* monoclinic TaNi3: revTPSS spin moment of Ni 0.00 μB
* Mg8RhIn5 (space group I-4): r²SCAN states at the Fermi level per eV per atom of its element (Rh 4d) 0.23, states at the Fermi level per eV per atom of its element (In 5s) 0.090, states at the Fermi level per eV per atom of its element (In 5p) 0.52
* MgHf2FeIr2Al2 (space group P-4m2): r²SCAN magnetic moment 0.00 μB per atom
* Co6Ge2B (space group Amm2): GGA-PBEsol resistivity at 300 K (a) 84 μΩ cm, resistivity at 300 K (b) 370 μΩ cm, resistivity at 300 K (c) 370 μΩ cm
* beta-silicon nitride, pair made of a C substitutional on Si and a P substitutional on Si (C_Si–P_Si): HSE (remark: C_Si–P_Si(-5) can rearrange into a lower defect; C_Si–P_Si(-5) has rearranged away from the named sites; the host may rearrange around C_Si–P_Si(-5); C_Si–P_Si(-5) may not be converged; some electrons of C_Si–P_Si(-5) may be the host's own; C_Si(-4) can rearrange into a lower defect; some electrons of C_Si(-4) may be the host's own; C_Si(-4) may not be converged; some electrons of P_Si(-3) may be the host's own) binding energy (positive if they attract) (Fermi level at the conduction band's bottom) -0.51 eV
* P42/nmc ZrO2(100) on I41/amd HfSiO4(101): r2SCAN+rVV10 with HSE06 band edges valence offset (film less substrate) 0.01 eV, conduction offset (film less substrate) -1.59 eV
* Fr2AsCl5 (space group I4mm): HSE theoretical band gap 4.08 eV
* Rb8Bi2Se (space group Immm): r2SCAN shifted to the HSE06 gap+SOC refractive index at 589 nm (along a) 2.48, refractive index at 589 nm (along b) 2.86, refractive index at 589 nm (along c) 2.63
* ZrPdPt4 (space group Cmcm): r²SCAN shear modulus 86.8 GPa, Young's modulus 232 GPa, Poisson ratio 0.33, density 17 g/cm³, hydrostatic bulk modulus 232 GPa, universal anisotropy index 0.55
* YScPt4Zn6 (space group Immm): MACE-MPA-0 (machine-learned potential) shear modulus (Hill average) 48.91 GPa, Young's modulus (Hill average) 129.1 GPa, highest zone-centre vibration of the computed cell 233.7 cm⁻¹, energy of mixing from ScPt2Zn3 and YPt2Zn3 in the P6/mmm structure 3.697 meV/atom, Poisson's ratio (Hill average) 0.320, longitudinal speed of sound in a polycrystal 4.159 km/s
* Na4GaCl5 (space group C2/m): r²SCAN electron effective mass 1.45 electron masses
* BeHg4Se3S2 (space group Imm2), at 2 GPa: SG4 volume 24.0 Å³ per atom
* Y6C3Se2S (space group C2/m), P = 3 GPa: MACE-MPA-0 (machine-learned potential) lowest optical phonon at the zone centre (negative if imaginary) 116.5 cm⁻¹
* Y4NSe2S (space group P2/m): r²SCAN field gradient Vzz (N) -0.64 ×10²¹ V/m², field gradient's asymmetry (N) 0.20, quadrupole coupling size (N) 0.314 MHz, highest NQR line (N) 0.251 MHz, field gradient Vzz (S) -1.11 ×10²¹ V/m², field gradient's asymmetry (S) 0.83
* MnAl2(PO4)2(OH)2·8H2O (space group P-1): r2SCAN+U theoretical least direct gap 4.19 eV
* LaFeIrGe2 (space group I-4m2): r²SCAN formation energy -0.64 eV per atom
* Nb2PdSn (space group Immm): r²SCAN formation energy -0.32 eV per atom
* BaPb (space group Cmcm): r2SCAN+SOC (remark: The undoped crystal's own electrons and holes change the coefficient by 10 μV/K or more up to 10²¹ per cm³ at 300 K, up to 10²¹ at 600 K and up to 10²¹ at 900 K, and the second set's often at heavier doping and lower temperature too. Those values, of which some even have their sign reversed, hang on the overlap, and on giving electrons and holes the same relaxation time. r2SCAN can close a real gap. HSE06 gives these bands no gap) undoped Seebeck coefficient (c, 300 K) -9 μV/K, undoped Seebeck coefficient (c, 600 K) -18 μV/K, undoped Seebeck coefficient (c, 900 K) -29 μV/K
* layered perovskite K2SrTa2O7, P = 6 GPa: GGA-PBEsol volume 13.6 Å³ per atom; vs measured: K2SrTa2O7 (I4/mmm) at ambient pressure: volume 14.42 Å³/atom (diffraction)
* K2AgPSe4 (space group Fddd): r2SCAN+rVV10 electron effective mass 0.56 electron masses
* Hf4NbIr3 (space group I4/mmm): r²SCAN states at Fermi level with spin-orbit coupling 0.41 per eV per atom, cohesive energy with spin-orbit coupling 7.01 eV/atom
* Na2ZnO2 (space group P21/c): the study of doping limits (r2SCAN, against HSE06's band edges) n-type doping limit below the conduction-band bottom -0.33 eV, p-type doping limit above the valence-band top 0.53 eV
* LiGdSn2 (space group Cmcm): r²SCAN magnetic moment 0.00 μB per atom
* Ca3Al2As4 (space group Pnnm), 300 K: r²SCAN frequency below which heat is carried in 100 nm grains (50%) 82 cm-1, frequency below which heat is carried in 100 nm grains (90%) 179 cm-1
* cubic boron arsenide, uniaxial strain ε = +3% along [001]: DFT-LDA lowest optical phonon at the zone centre (negative if imaginary) 688.4 cm⁻¹
* TiIrPt2 (space group P4/mmm): r²SCAN field gradient Vzz (Ti) 0.94 ×10²¹ V/m², field gradient's asymmetry (Ti) 0.00, quadrupole coupling size (Ti) 5.63 MHz, highest NQR line (Ti) 1.21 MHz
* ZnNiP2O7 (space group P-1): HSE theoretical band gap 5.54 eV
* LiLaPaN3 (space group Cmcm): r²SCAN hole mass (along a) 0.82 m_e, hole mass (along b) 2.9 m_e, hole mass (along c) 5.6 m_e
* K2NaAlP2 (space group Ibam), 300 K: r2SCAN+rVV10 median free path (heat carriers) 25 nm, median speed (heat carriers) 2.6 km/s, median lifetime (heat carriers) 8.2 ps
* monolayer Bi2Se3 on V(110): r2SCAN+rVV10 (remark: the sheet didn't stay whole) unrelaxed work of separation 4.56 J/m², spacing 1.83 Å, work function of the contact 4.96 eV, change of vacuum level on adding the sheet 0.00230 eV
* CaSc2Mg3 (space group P4/mmm): r²SCAN elastic constant (C11) 56.0 GPa, elastic constant (C12) 34.4 GPa, elastic constant (C13) 33.2 GPa, elastic constant (C33) 53.2 GPa, elastic constant (C44) 42.8 GPa, elastic constant (C66) 46.8 GPa
* Y3As2S (space group Immm): r²SCAN superconducting temperature at other mu star (0.10) 0.00 K, superconducting temperature at other mu star (0.16) 0.00 K